At the r²SCAN level, monoclinic ordered Y3Mg1.5Zn0.5 (P21/m) shows an E_form of -0.1 eV per atom. According to vdW-DF3-opt1, tetragonal Y4Au3Zn (P4/mmm) has an E_form of -0.8 eV per atom. At the r²SCAN level, orthorhombic Ta6Fe5Ru (Cmmm) shows an E_form of -0.1 eV per atom. At the r²SCAN level, tetragonal Zr10MnBi5 (I422) shows an E_form of -0.4 eV per atom. According to RPBE, Heusler Co2TiAl (Fm-3m) has an E_form of -0.6 eV per atom. In the lab, it shows a formation enthalpy of -220 kJ/mol (powder, 298 K, high-temperature direct synthesis calorimetry). According to HSE06, monoclinic Rb2Li2HfTe4 (C2/m) (remark: doubtful: it includes the strain energy of another functional's geometry) has an E_form of -1.1 eV per atom. According to r²SCAN, monoclinic Cs3FeO3 (P21/c) has an E_form of -1.6 eV per atom. At the r²SCAN level, triclinic Dy6CrSi2S14 (P1) shows an E_form of -1.9 eV per atom. At the r²SCAN level, tetragonal Sr4ZnCdSi4O2S12 (P-4) shows an E_form of -1.7 eV per atom. According to r²SCAN, orthorhombic LaCo (Cmcm) has an E_form of 0.0 eV per atom. At the r2SCAN+rVV10 level, monoclinic BaPbGe (P2/m) shows an E_form of -0.6 eV per atom. At the r²SCAN level, cubic MgCr4S8 (F-43m) shows an E_form of -1.0 eV per atom. At the r2SCAN+rVV10 level, K2YSbTe4 (P2/m) shows an E_form of -1.1 eV per atom. At the r²SCAN level, trigonal Cs3Er(AsO4)2 (P-3m1) shows an E_form of -2.2 eV per atom. At the r2SCAN+rVV10 level, Cs6O3Te2 (Pm-3m) shows an E_form of -1.5 eV per atom. According to r²SCAN, monoclinic LiLa4ScTiO10 (P21) has an E_form of -3.6 eV per atom. According to r2SCAN+U+rVV10, triclinic TlMnSn2Cl8 (P-1) has an E_form of -1.2 eV per atom. At the r2SCAN+rVV10 level, C12H14CuO7P2 (C2/c) shows an E_form of -0.6 eV per atom. At the r²SCAN level, orthorhombic Ca2CoNi2As3 (Immm) shows an E_form of -0.7 eV per atom. At the r²SCAN level, orthorhombic CdSnAsP (I212121) shows an E_form of -0.2 eV per atom. According to LAK, PtIrSi (F-43m) has an E_form of -0.7 eV per atom. According to r2SCAN+rVV10, TaS3 (C2/m) has an E_form of -1.0 eV per atom. According to r2SCAN+rVV10, orthorhombic Sr2Pt2Cd (Immm) has an E_form of -0.8 eV per atom. According to r²SCAN, BaSrSc2F10 (C2) has an E_form of -4.2 eV per atom. At the r2SCAN+rVV10 level, monoclinic Y4As2Se3 (C2/m) shows an E_form of -2.0 eV per atom. According to r²SCAN, tetragonal VTcAl (I4mm) has an E_form of -0.5 eV per atom. At the r2SCAN+rVV10 level, monoclinic Ga2TiS5 (P21/m) (treated as non-magnetic) shows an E_form of -1.0 eV per atom. At the r²SCAN level, Ag2InGa3 (R-3m) shows an E_form of 0.1 eV per atom. At the r²SCAN level, monoclinic Mg3Au6In (P21/m) shows an E_form of -0.4 eV per atom. At the r²SCAN level, K4Zn2GeSi (Amm2) shows an E_form of -0.2 eV per atom. At the BEEF-vdW level, YAgSn2S4 (P2/m) shows an E_form of -0.9 eV per atom. According to r²SCAN, monoclinic YSiGe (P2/c) (superlattice with 2/2 periodicity) has an E_form of -0.6 eV per atom.